At the r²SCAN level, Sc4RhAg2In in R-3m shows a G-modulus of 34.6 GPa, a Young's modulus of 92.6 GPa, a Poisson's ratio (μ) of 0.34, a mass density of 6.48 g cm⁻³, a B of 94.9 GPa and a universal anisotropy index (5G_V/GR + KV/KR − 6) of 0.52. According to HSEsol, PtAs2 in Pa-3 has a Debye temperature of 403 K. In the lab, it shows a Debye temperature of 325 K (approximate). According to r²SCAN, Ni3S2Sb2 in I2_13, No. 199 has a cell volume per atom of 17 Å³ per atom. According to B3LYP, BaNb2O6 in Pmma (+1.2% biaxial strain in the (001) plane) has a calculated minimum vertical band gap of 4.135 eV. Experimentally, unstrained BaNb2O6 (C2221) has a band gap of 3.77 eV (powder, diffuse reflectance). At the r²SCAN level, Hf3Sc2Zn in P4/mmm (remark: without LO-TO splitting) shows a highest optical phonon frequency at Γ of 186 1/cm. According to r2SCAN+rVV10, calcium yttrium indium bromide (CaYInBr6) in P-31c, No. 163 has an electron effective mass in the ab plane of 1.6 m_e and an electron effective mass along the c axis of 1.0 m_e. According to r²SCAN, the Mo-Ru compound MoRu3 in Imm2, No. 44 has an elastic stiffness C11 of 526 GPa, an elastic stiffness C12 of 195 GPa, an elastic stiffness C13 of 219 GPa, an elastic stiffness C22 of 608 GPa, an elastic stiffness C23 of 189 GPa and an elastic stiffness C33 of 538 GPa. At the r²SCAN level, barium strontium magnesium arsenide (BaSrMgAs2) in Cmc2_1, No. 36 shows a n (E ∥ a) of 2.791, a refractive index nb (E ∥ b) of 2.773 and a refractive index nc (E ∥ c) of 2.789. At the r²SCAN level, TaNb5Rh2 in P-4m2 shows a ρλ along the worst axis of 16.0 ×10⁻¹⁶ Ω m². According to r2SCAN + spin-orbit coupling, holes in BiSbTe3 in P2/m (remark: The undoped crystal's own electrons and holes change the coefficient by 10 μV/K or more up to 10¹⁹ per cm³ at 300 K, up to 10²⁰ at 600 K and up to 10²⁰ at 900 K, and the second set's often at heavier doping and lower temperature too. Those values hang on the gap, and on giving electrons and holes the same relaxation time. r2SCAN usually makes a gap too narrow. HSE06 gives these bands a gap of 0.12 eV) has a Seebeck coefficient at 900 K and a carrier concentration of 1e+18 cm⁻³ of 29 uV/K, a Seebeck coefficient at 900 K and a carrier concentration of 1e+19 cm⁻³ of 48 uV/K, a Seebeck coefficient at 900 K and a carrier concentration of 1e+20 cm⁻³ of 155 uV/K and a Seebeck coefficient at 900 K and a carrier concentration of 1e+21 cm⁻³ of 90 uV/K. According to HSE, strontium technetium oxide (Sr3TcO6) in P2_1/c, No. 14 has a calculated lowest direct bandgap of 1.24 eV. At the r²SCAN level, Bi2ClO4Yb in P4/mmm, No. 123 (T = 600 K) shows a phonon frequency at 50% of cumulative κ_lat (grain size 100 nm) of 72 1/cm and a phonon frequency at 90% of cumulative κ_lat (grain size 100 nm) of 345 1/cm. At the r²SCAN level, the Ta-V-Au compound TaV2Au2 in I4/mmm, No. 139 shows an E_form of -0.1 eV/atom. According to r2SCAN+rVV10, the Sr-La-Ir compound Sr2LaIr in Amm2, No. 38 has a bulk modulus B0 of 32 GPa. At the r²SCAN level, PtCu3 in Pm-3m (at 300 K) shows a 50% thermal conductivity accumulation frequency of 74 1/cm and a 90% thermal conductivity accumulation frequency of 164 1/cm. At the r²SCAN level, B2C2Sr in I4/mcm, No. 140 shows a single-axis rms displacement u_rms (Sr, 0 K) of 0.038 Å, a single-axis rms displacement u_rms (B, 0 K) of 0.052 Å and a single-axis rms displacement u_rms (C, 0 K) of 0.054 Å. At the r2SCAN+rVV10 shifted to the HSE06 gap level, Br2CdI2In2 in C2/m, No. 12 shows a calculated energy difference ΔE (absorption onset minus band gap) of 0.26 eV, a direct absorption onset at α = 10 μm⁻¹ of 2.93 eV, an absorption coefficient at 589 nm from direct transitions of 0.00 per μm and a photovoltaic efficiency limit of a 0.5 μm film from direct optical transitions of 11.5 %. According to SevenNet-0 (machine-learned potential), cesium silver iodide (CsAgI2) in P4/nmm, No. 129 (remark: without LO-TO splitting) has a highest optical phonon frequency at Γ of 110 1/cm. At the HSE level, a substitutional Li impurity at the Mg site (Li_Mg) in huntite C4CaMg3O12 (remark: further charges may be stable) shows a transition level ε(-1/0) measured from the VBM of 0.88 eV and a transition level ε(-1/0) measured down from the CBM of 6.16 eV. At the r2SCAN+U level, calcium silver copper chloride (CaAgCu2Cl6) in P-1, No. 2 shows a net spin moment of 0.0 μ_B/atom. At the r²SCAN level, a (1-10)-oriented Br2CsGaS surface in P-1, No. 2 shows a surface energy per unit area of 0.1 J/m2. According to r²SCAN, the Sr-Pd-In-Sn compound SrPdIn2Sn in I4mm, No. 107 has a bulk modulus B0 of 60 GPa. According to PBEsol+DMFT at 600 K with a fixed double counting, paramagnetic, hafnium titanium carbide (HfTi3C2) in P-3m1, No. 164 has a paramagnetic DMFT band gap of 0.0 eV, a DMFT mass enhancement of 1.11, a linear specific-heat coefficient γ (DMFT, per f.u.) of 10.6 mJ/(mol K²), a highest DMFT-calculated instantaneous local moment along the quantization axis of 1.55 μ_B and a largest screened local moment along one axis from paramagnetic DMFT of 0.11 μ_B. According to r²SCAN, ordered Sr0.5Ca0.5Si in Amm2, No. 38 has a G-modulus of 36.2 GPa, a Young's modulus of 87.6 GPa, a Poisson's ratio (μ) of 0.21, a mass density of 2.96 g cm⁻³, a B of 50.1 GPa and a universal anisotropy index (5G_V/GR + KV/KR − 6) of 0.25.